DFT results

compound; symmetry; case; method; remark; result; expt.
Tb3ONSe2; C2/m, no. 12; self-trapped electron; DFT-r2SCAN; no self-trapped carrier was found; polaron binding energy 0.00 eV; -
Fe2Ni9Si; P4/mmm; -; BEEF-vdW; -; "mean density of states in a window of roughly ±0.4 eV centred on EF 0.859 states/eV per atom; spin polarisation in the vicinity of the Fermi level -47.67 %; largest local spin magnetic moment μ_spin 2.949 μB"; -
Ca5Bi2O2; P4/mmm, no. 123; -; DFT-PBEsol; -; computed smallest direct gap 0.584 eV; -
InPO4·H2O; P-1, no. 2; -; DFT-r2SCAN; -; "1D u_rms(In) at 0 K 0.034 angstrom; 1D u_rms(H) at 0 K 0.139 angstrom; 1D u_rms(P) at 0 K 0.040 angstrom; 1D u_rms(O) at 0 K 0.061 angstrom"; -
YMoB4; Pbam, no. 55; -; DFT-r2SCAN; -; electron band mass 0.57 m₀; -
Ca2ZnO3; Cmc21, no. 36; N_O defect, 4a site at (0, 0.37, 0.05); r2SCAN with HSE06 band edges; -; "zero-phonon line for hole capture in charge state -1 2.20 eV; reorganization energy for hole capture by the q = -1 defect 0.87 eV; average phonon energy for hole capture in charge state -1 49 meV; Huang–Rhys factor (lower bound) for hole capture in the -1 charge state 17.7; classical activation barrier to radiationless hole capture at a centre of charge -1 0.51 eV; emission peak energy for radiative hole capture in charge state -1 1.33 eV"; -
SnSe2; R-3m, no. 166; under uniaxial strain of +1% in the [11-20] direction; HSE06+D3; -; atomic volume 27 A^3/atom; unstrained SnSe2 (P-3m1): volume 25.64 Å³/atom (diffraction)
TlGeAsTe3; P21/m; -; r2SCAN+rVV10; -; atomic volume 30 A^3/atom; -
NiPd3S4; P42/m; -; DFT-r2SCAN; -; "ab-plane hole mass 1.3 m₀; mh* (∥ c) 1.4 m₀"; -
HgCdTe2; Cm, no. 8; -; r2SCAN+rVV10; -; "average net Bader charge per Hg atom 0.19 e; average net Bader charge per Cd atom 0.60 e; average net Bader charge per Te atom -0.39 e"; -
YMnC2; Cmcm; -; DFT-r2SCAN; -; relative mass increase Δm/m0 for the first Al uptake step 16.1 %; -
CdGeAsSb; Cc, no. 9; -1% equibiaxial strain in (100); DFT-PBEsol; -; lowest Γ-point phonon frequency excluding acoustic modes (imaginary reported as negative) 33.35 cm-1; -
CuZrF6; C2/m, no. 12; (001) surface plane, 4.1 Å thick; DFT-PBEsol; -; surface ionisation energy 8.9 eV; -
Y1.5Gd0.5O3; Ia-3; random alloy; DFT-r2SCAN; -; "mixing enthalpy 1.4 meV atom⁻¹; alloy interaction parameter 0.019 eV per shared site; total spin moment per atom 0.00 μB per atom; mass density 5.71 g/cc; (V − V_Vegard)/V_Vegard 0.0 %"; -
KCaPu2Br8; P2/m, no. 10; -; r2SCAN+rVV10; -; "absolute value of the spin moment μS at the Pu site (SOC included) 5.03 μB; net spin magnetisation including spin-orbit coupling 10.72 μB per formula unit"; -
LiTa3Ir4Sb4; I-42m; -; r2SCAN shifted to the HSE06 gap; -; "computed absorption onset relative to the band gap 0.75 eV; optical absorption edge at 10 μm⁻¹ (direct transitions only) 2.55 eV; α_direct at λ = 589 nm 3.3 per μm; ideal PCE at 0.5 μm absorber thickness (direct transitions only) 12.3 %"; -
Li2SrSnS4; I-42m, no. 121; -; DFT-r2SCAN; -; ΔEf -1.4 eV atom⁻¹; -
MnCo4Ni4; I4/mmm, no. 139; -; DFT-r2SCAN; -; atomic volume 11 A^3/atom; -
BaSrMnS3; Pnma, no. 62; T/K = 300; r2SCAN+rVV10; -; "lattice thermal conductivity 2.5 W/m·K; κ_lat without phonon-isotope scattering 2.5 W/m·K; lattice thermal conductivity at a grain size of 100 nm 1.8 W/m·K; phononic thermal diffusivity 1.6 mm²/s; isochoric heat capacity Cv 1.53 MJ/(m³ K); anharmonic phonon linewidth as a percentage of phonon frequency (weighted by heat capacity) 1.6"; -
Co47Fe34B19 amorphous alloy; -; -; DFT-r2SCAN; a learned potential made the glass; "isochoric specific heat capacity from harmonic phonons at 500 K 0.484 J/g·K; isochoric specific heat capacity from harmonic phonons at 600 K 0.492 J/g·K"; -
Y2SiO5(001) with a Cd(0001) overlayer; -; -; r2SCAN+rVV10; this method failed a lab check: a work of adhesion's change between two substrates; "interfacial work of separation 0.690 J m-2; work of adhesion (capped at twice the metal surface energy) 0.687 J m-2; equilibrium contact angle 60.3 °"; -
C7H6N2S; P21/m; -; r2SCAN+rVV10; -; specific heat at constant volume at 298 K 0.969 J/g·K; -
C18H8N2; P21/c, no. 14; -; r2SCAN+rVV10; -; "distance to the convex hull 477 meV atom⁻¹; cohesive energy of the solid 5.62 eV atom⁻¹; mass density 1.35 g/cc"; -
Cu2Au7; P-31m, no. 162; -; DFT-r2SCAN; -; atomic volume 16 A^3/atom; -
CeNi2Al3; P6/mmm, no. 191; -; vdW-DF3-opt2; -; "longitudinal sound velocity 5.98 km/s; transverse speed of sound 3.53 km/s; Debye temperature TD 461 K"; -
Tl2NpO2F4; C2/m, no. 12; -; r2SCAN+U; -; "average net Bader charge per Tl atom 0.90 e; average net Bader charge per Np atom 2.99 e; average net Bader charge per O atom -0.91 e; average net Bader charge per F atom -0.74 e"; -
Cs3K3MnBr8; R-3m; -; r2SCAN+U+rVV10 shifted to the HSE06 gap; -; "RI (long-wavelength limit) 1.63; electronic dielectric constant 2.65; index of refraction at 589 nm 1.65; long-wavelength Δn 0.012; optical birefringence at 589 nm 0.014; Abbe's number 35"; -
MnCoIr6; P4/mmm, no. 123; -; DFT-r2SCAN; -; "Mn-site Vzz -0.51 ×10²¹ V/m²; asymmetry parameter η of the Mn EFG tensor 0.00; Mn quadrupolar coupling magnitude 4.07 MHz; highest NQR transition frequency for Mn 1.22 MHz; asymmetry parameter η of the Co EFG tensor 0.00"; -
La4CBiSb; Cmcm, no. 63; -; r2SCAN+rVV10; -; "volume dependence of the magnetic moment, ∂ln m/∂ln V 0.93; bulk modulus 56.5 GPa"; -
Sc3O5; P-6m2, no. 187; -; DFT-r2SCAN; the magnetic order is undecided; "maximum local moment m_max 0.44 μB; volume magnetization μ0M 0.12 T; energy change from FM to the most stable non-FM ordering 0.0 meV per magnetic atom"; -
SrCaAl2Si2N6; P1; holes; HSE06+SOC; -; "maximum PF/τ at 300 K 7.3 ×10¹⁰ W/(m K² s); maximum PF/τ at 600 K 18 ×10¹⁰ W/(m K² s); maximum PF/τ at 900 K 27 ×10¹⁰ W/(m K² s)"; -
SrPdZnGe2; I-4m2, no. 119; (100) surface plane, 6.4 Å thick; r2SCAN+SOC; -; surface formation energy 1.0 J m-2; -